Cu2InAlS4 in No. 121, Mg substitutional on Al (Mg_{Al}), in the growth that favours it most / r2SCAN with HSE06 band edges / formation energy (E_F = E_g/2): 0.28 eV
Ba3Tb2P4S16 in No. 60 / vdW-DF3-opt2 / V/N: 24.4 A^3/atom [experimental value: volume = 24.74 Å³/atom (293 K, diffraction)]
non-crystalline Al2HfO5, Ca interstitial (Ca_{i}), mean over sites / DFT-r2SCAN (remark: the same calculation in HSE06 failed its lab check; a learned potential made the glass) / (+1/+2) defect level above the top of the valence band: 3.92 eV / (0/+1) defect level above the top of the valence band: 3.95 eV / (0/+2) defect level above the top of the valence band: 3.94 eV
GaAl2P3 in Immm / DFT-PBEsol / V/N: 16.2 A^3/atom
BaMoF6 in No. 2 / r2SCAN+U / effective valence band density of states (300 K): 1.8e+21 cm^-3 / energy offset ΔE to the next same-spin valence band: 0.00 eV / depth of the opposite-spin valence-band top below the VBM: 2.62 eV
Fe3Co in No. 67 / DFT-r2SCAN / interband imaginary permittivity ε″ at 0.5 eV: 52 / interband imaginary permittivity ε″ at 0.75 eV: 29 / interband imaginary permittivity ε″ at 1 eV: 23 / interband imaginary permittivity ε″ at 1.25 eV: 20 / interband imaginary permittivity ε″ at 1.5 eV: 19 / interband imaginary permittivity ε″ at 2 eV: 17
hexagonal WC / DFT-r2SCAN / unscreened plasma frequency: 3.1 eV / square root of the mean-square Fermi velocity: 0.54 ×10⁶ m/s / spin-summed density of states at the Fermi energy: 0.14 per eV per atom / electron–phonon coupling constant λ: 0.16 / λ_tr: 0.16 / phonon energy ħω where cumulative λ_tr(ω) reaches λ_tr/2: 66 meV
InGaOSe2 in Cc / DFT-r2SCAN (remark: doubtful: it relaxed to a cell whose proportions differ from the given one's by over 8%) / electron band mass: 0.24 m_0
MgFeV(P2O7)2 in P1 / DFT-HSE06 / high-frequency dielectric constant ε_∞: 2.86 / index of refraction (n): 1.69 / Δn: 0.082 / normal-incidence reflectance below the band gap: 0.066 / α_e: 23.7 Å³ per formula unit
Rb2NaZn2H5C4O14 in No. 14 / r2SCAN+rVV10 / formation enthalpy: -1.59 eV atom⁻¹
CaFeV(P2O7)2 in No. 1 / r2SCAN+U / K/G: 1.75 / longitudinal acoustic velocity: 6.01 km/s / transverse sound velocity: 3.42 km/s / average sound velocity: 3.81 km/s / Debye temperature T_D: 488 K / theoretical minimum κ_L: 1.3 W/m-K
Lu2Ti2O7 in No. 4 / DFT-r2SCAN (remark: signs depend on the cell's orientation) / piezoelectric stress coefficient e34: -0.16 C m⁻² / piezoelectric stress coefficient e36: 0.21 C m⁻²
CuMn5(PO4)6 in No. 1 / r2SCAN+U / per-atom electron population of the occupied O(2p) states: 5.0 / occupied O 2p band center relative to the valence band maximum: -3.75 eV
BN0.964As0.036 in P63/mmc, random alloy / DFT-HSE06 (remark: The cell didn't keep the structure that is given, since its atoms moved up to 1.1 Å from their sites and the atoms of one kind of site moved 0.17 Å together, so its values are those of a distorted form) / calculated band gap with SOC: 4.65 eV
pyrochlore Y2Mn2O7, at 600 K / r2SCAN+U / cubic anharmonic force as a percentage of the harmonic force at classical thermal displacements: 18 / 4ph percentage of the scattering rate of heat-carrying modes: 20 / coherence contribution to lattice thermal conductivity in percent: 25
CuSCN in P63mc, interstitial Cu / DD-RSH-CAM / (-1/+1) defect level above the top of the valence band: 2.38 eV / (-1/+1) defect level below the bottom of the conduction band: 2.12 eV / (-2/-1) defect level above the top of the valence band: 2.98 eV / (-2/-1) defect level below the bottom of the conduction band: 1.52 eV / (-3/-2) defect level above the top of the valence band: 4.38 eV / (-3/-2) defect level below the bottom of the conduction band: 0.12 eV
La2Pt3 in No. 43 / DFT-r2SCAN / EFG V_zz (La): 6.13 ×10²¹ V/m² / η of the EFG at La: 0.32 / magnitude of the La quadrupole coupling constant: 30.5 MHz / maximum lanthanum nuclear quadrupole resonance (NQR) frequency: 6.47 MHz
TiMnRu2 in No. 225 / DFT-r2SCAN / highest magnetic moment on any atom: 3.56 Bohr magnetons / saturation magnetic polarisation J_s: 0.00 T / absolute value of the spin polarization at E_F: 0.00 % / lowest energy among non-FM spin configurations, referenced to FM: -43 meV per magnetic atom
AcCl3 in No. 176, Cl vacancy defect (v_{Cl}), in the growth that favours it most / r2SCAN+rVV10 with HSE06 band edges / formation energy (E_F = E_g/2): -0.78 eV
non-crystalline Si3N4, K interstitial (K_{i}), mean over sites / DFT-HSE06 (remark: this method failed its lab check in oxides; a learned potential made the glass; the carrier often lies away from the defect) / (0/+1) defect level above the top of the valence band: 2.70 eV / donor ionization energy (0/+1): 1.51 eV
Ba2Cu3Ge5 in No. 72 / DFT-r2SCAN / R(450 nm): 50 % / R(550 nm): 51 % / R(633 nm): 53 % / R(650 nm): 53 %
Ca2CoTe4O10Cl2 in P-1 / r2SCAN+U / magnitude of the Co quadrupole coupling constant: 91.5 MHz / maximum cobalt nuclear quadrupole resonance (NQR) frequency: 18.8 MHz / EFG V_zz (Cl): 4.17 ×10²¹ V/m² / η of the EFG at Cl: 0.65 / magnitude of the Cl quadrupole coupling constant: 8.24 MHz / maximum chlorine nuclear quadrupole resonance (NQR) frequency: 4.40 MHz
a-Fe-P-B-W (12 at.% P, 11 at.% B and 5 at.% W, balance Fe) / DFT-r2SCAN (remark: a learned potential made the glass) / harmonic vibrational heat capacity per unit mass at 100 K: 0.216 J/g·K / harmonic vibrational heat capacity per unit mass at 150 K: 0.302 J/g·K / harmonic vibrational heat capacity per unit mass at 200 K: 0.352 J/g·K / harmonic vibrational heat capacity per unit mass at 250 K: 0.382 J/g·K / harmonic vibrational heat capacity per unit mass at room temperature: 0.402 J/g·K / harmonic vibrational heat capacity per unit mass at 400 K: 0.424 J/g·K
NaMnF4(10-1) in No. 14, F-terminated, with F and NaMn beneath / r2SCAN+U / surface energy γ: 0.50 J/m2
In3GaO6 in Ia-3 / DFT-r2SCAN (remark: without LO-TO splitting) / maximum zone-center phonon frequency (no LO-TO splitting): 642 cm-1
HfNi2Si2 in No. 139 / DFT-PBEsol / min. optical phonon freq. at Γ (imag. as negative): 139.8 cm-1
AgAlTe2(101) [I-42d]/AgInSe2(101) [I-42d] interface, fit 2 / DFT-HSE06 (remark: not checked against measurements) / valence band offset ΔE_v (positive if lower in AgInSe2): 0.46 eV / conduction band offset ΔE_c (positive if lower in AgInSe2): 1.53 eV
Sc3FeGe3 in No. 12 / DFT-r2SCAN / Fe–Ge nearest-neighbor distance: 2.34 angstrom / nearest-neighbour Ge–Ge distance: 2.60 angstrom / Sc–Ge nearest-neighbor distance: 2.75 angstrom
GeOF2 in No. 52 / r2SCAN+rVV10 / average Ge Bader charge: 2.62 e / average O Bader charge: -1.24 e / average F Bader charge: -0.69 e
CuGa2AsSe2 in No. 36 / DFT-r2SCAN / electron m* (∥ c): 0.053 m_0 / electron effective mass along b: 0.088 m_0 / electron effective mass m_e* along the a direction: 0.14 m_0
ScCu2 in No. 191, on the lattice of ScZn2 / OFR2 / D(E) averaged from about 0.2 eV below to about 0.2 eV above E_F: 0.722 states/eV per atom / average Fermi velocity: 4.370 10⁵ m/s
CsRb2SbCl6 in No. 146 / r2SCAN+rVV10 / EFG V_zz (Cs): 3.81 ×10²¹ V/m² / η of the EFG at Cs: 0.00 / magnitude of the Cs quadrupole coupling constant: 0.316 MHz / maximum cesium nuclear quadrupole resonance (NQR) frequency: 0.068 MHz / EFG V_zz (Sb): -1.73 ×10²¹ V/m² / η of the EFG at Sb: 0.00